Simulation summary

Within rev-vdW-DF2, Al₃GaSe₂Te₂ [Cm, no. 8] is found to have a V/N of 28 Å³/atom. Within r2SCAN, RuSi₂V₅ [P4̄m2, no. 115] is found to have a V/N of 13 Å³/atom. Within r2SCAN, AlCu₃Nb [Cmcm, no. 63] (+0.75% uniaxial strain along [001]) is found to have a V/N of 13 Å³/atom. Sn₂YZn [P4/nmm, no. 129] was studied in r2SCAN, where its V/N equals 23 Å³/atom. NaCl-type sodium iodide was studied in PBEsol, where its V/N equals 33 Å³/atom. Experimentally, it has a volume of 33.90 Å³/atom (diffraction). Within HSE06, MgO₃Pd [R3̄, no. 148] is found to have a V/N of 10 Å³/atom. CaGeIr₂Si [P4/nmm, no. 129] was studied in PBEsol, where its V/N equals 17 Å³/atom. magnesium bismuthide (Mg₃Bi₂) [R3̄c, no. 167] was studied in r2SCAN+rVV10, where its V/N equals 29 Å³/atom. PtTa [P4/nmm, no. 129] was studied in PBEsol, where its V/N equals 16 Å³/atom. Within PBEsol, calcite calcium carbonate [R3̄c, no. 167] (at 4 GPa) is found to have a V/N of 12 Å³/atom. Measurements on CaCO3 (R-3c) at ambient pressure find a volume of 12.27 Å³/atom (diffraction). Within vdW-DF2, Cd₄S₃Se₂Sr [Immm, no. 71] is found to have a V/N of 25 Å³/atom. FeHf₆Te₂ [P6̄2m, no. 189] was studied in r2SCAN, where its V/N equals 20 Å³/atom. Bi₂S₂Te [C2/m, no. 12] was studied in rVV10 (remark: doubtful: it relaxed to a cell whose proportions differ from the given one's by over 8%), where its V/N equals 30 Å³/atom. InTiZr [I4mm, no. 107] was studied in r2SCAN+SOC, where its V/N equals 21 Å³/atom. Ag2ZnGeS2Se2 [Fmm2] was studied in HSE06, where its V/N equals 23 Å³/atom. Within r2SCAN+rVV10, C₁₀H₂₂Br₂N₄O₂ [P1̄, no. 2] is found to have a V/N of 9 Å³/atom. When it is measured, the volume is 9.05 Å³/atom (112 K, diffraction). Within r2SCAN, Ru₃Sn₆Sr [Cmcm, no. 63] is found to have a V/N of 23 Å³/atom. AgMo₆Pt [Pm3̄, no. 200] was studied in EAM (force field), where its V/N equals 16 Å³/atom. Within GFN1-xTB (tight binding), GeSi [P4̄m2, no. 115] (+1% biaxial strain in the (100) plane) is found to have a V/N of 23 Å³/atom. Ag3BiO3 [I41] was studied in r2SCAN, where its V/N equals 16 Å³/atom. Experimentally, Ag3BiO3 (I41) has a volume of 15.83 Å³/atom (diffraction). Al3C [P-3m1] was studied in r2SCAN, where its V/N equals 13 Å³/atom. Within r2SCAN+rVV10, AgGe3Te4 [Pm-3m] is found to have a V/N of 26 Å³/atom. Within r2SCAN+rVV10, BiSe₄U [C2/m, no. 12] is found to have a V/N of 30 Å³/atom. Within r2SCAN+U, Fe₃O₁₄P₄Pb [P2₁/c, no. 14] is found to have a V/N of 12 Å³/atom.